DFT results

| Compound | Symmetry | measured | Functional | Remark | Formation energy [eV/atom] |
|---|---|---|---|---|---|
| YGaN2 | P-4m2 | - | PET-MAD-S 1.6 (machine-learned potential) | - | -1.00 |
| TiAu₂ intermetallic | No. 139 | - | GGA-PBEsol | - | -0.48 |
| niobium platinum selenide (NbPtSe₅) | No. 63 | - | r2SCAN+rVV10 | - | -0.62 |
| hafnium zirconium tin sulfide (HfZrSn₂S₈) | No. 119 | - | HSE | - | -0.91 |
| tantalum chromium selenide (Ta₂CrSe₆) | No. 12 | - | DFT-LDA | doubtful: it includes the strain energy of another functional's geometry | -0.63 |
| beryllium boride (Be₄B) | No. 129 | formation enthalpy = -18.8 kcal/mol (298 K) | vdW-DF2 | - | -0.03 |
| silver scandium aluminum oxide (Ag₃ScAl₂O₆) | No. 12 | - | DFT-LDA | - | -2.46 |
| Sb₂O₅ | No. 15 | formation enthalpy = -971.9 kJ/mol, or -1.439 eV/atom (298 K, Barin thermochemical tables) | r²SCAN | - | -1.42 |
| LaAu3Al | P63/mmc | - | r²SCAN | - | -0.72 |
| Hf₂Co₃Ni intermetallic | No. 166 | - | r²SCAN | - | -0.32 |
| Sr₅Bi₃ intermetallic | No. 193 | - | r2SCAN+rVV10 | - | -1.10 |
| C₁₄H₁₄CdN₄S₂ | No. 14 | - | r2SCAN+rVV10 | - | -0.04 |